Simulation summary

Formula; Symmetry; System; observed; Theory; Remark; Theoretical band gap [eV]
POFCl₂; P2₁/c; at p = 8 GPa; -; evGW0@PBEsol; -; 8.90
CaSc₂Ni₃; P4/mmm; -; -; r2SCAN; -; 0.00
GeS; Cmcm; -; GeS (Pnma): band gap = 1.59 eV (single crystal, room-temperature absorption); HSE06; -; 0.91
Na₂Ni₂RuO₆; C2/m; -; -; HSE06; -; 1.68
Zn₂Si₂Sb₃As; C2; -; -; B1WC; doubtful: the k-points may have missed a band edge, or a crossing of bands; 1.25
ordered Sc₀.₇₅Al₀.₂₅N; Pm3̄m; at p = 15 GPa; -; GW (G₀W₀@HSE06); -; 1.63
RbKPdS2; Imm2; -; -; HSE06; -; 2.26
chalcopyrite MgGeSb₂; -; -; -; evGW0; -; 1.17
Ti6C; P-31m; on the lattice of Hf6C; -; HSE06; -; 0.00
BaLa₂Ag₂In₂; R3̄m; -; -; r2SCAN; -; 0.00
L21 VMn₂Si; -; at p = 7.5 GPa; -; HSE06; -; 0.00
Ti₃S₂Se₄; P3m1; +1% isotropic strain within the (0001) plane; -; r2SCAN; -; 0.00
RbAmI6; P-1; -; -; HSE06; -; 1.04
Ba₃Ti₃O₆(BO₃)₂; P6̄2m; -; -; HSE06; -; 3.76
Pt₂B; Pnnm; -; -; r2SCAN; -; 0.00
Mg₃B₇O₁₃Br; F4̄3c; -; -; r2SCAN; -; 6.96
Ge₅Si; P3m1; -0.8% axial strain in the [0001] direction; -; r²SCAN0; doubtful: the run may have ended in a false, metastable or unconverged electronic or spin state; 1.68
Ag₃Sn₅; Cm; -; -; HISS; -; 0.00
SrNiSnGe₂; I4mm; -; -; r2SCAN; -; 0.00
Ti₄MnCo₅; P4/mmm; -; -; r2SCAN; -; 0.00
SrIr₂In₂; P2₁/m; -; -; r2SCAN; -; 0.00
HfTa₃P₄; Pm3̄m; -; -; r²SCAN-L; -; 0.00
C₆H₁₄N₈NiO₂; P2₁/c; at p = 8 GPa; -; SCAN; -; 1.44
Fr2NaHoBr6; Fm-3m; -; -; HSE06; 4f levels left out; 5.58
CaCoF5; C2/c; -; -; HSE06; -; 4.37
GaAl₂P₃; I4̄m2; +1.2% axial strain in the [001] direction; -; SOGGA11-X; doubtful: the pseudopotential, basis or grid may have caused an error; 4.07
B1 AlN; -; -1% axial strain in the [110] direction; unstrained AlN (P63mc): band gap = 6.19 eV (7 K); HSE12; -; 6.63
SnTe; Cmcm; -; SnTe (NaCl type, Fm-3m): band gap = 0.18 eV (at L); HSE06; -; 0.21
HfMoZr₄N₆; Pm; +1.2% axial strain in the [001] direction; -; HISS+SOC; -; 0.00
Y2NiF8; C2/m; -; -; PBEsol+U; -; 4.31
PbC₂O₄·2H₂O; Pnma; -; -; HSE06; -; 4.32
tetragonal YC₂; I4/mmm; -2% axial strain in the [110] direction; unstrained YC2 (CaC2 type (C11a), body-centred tetragonal, I4/mmm): band gap = 0 eV (a metal, no gap); HSE06; -; 0.00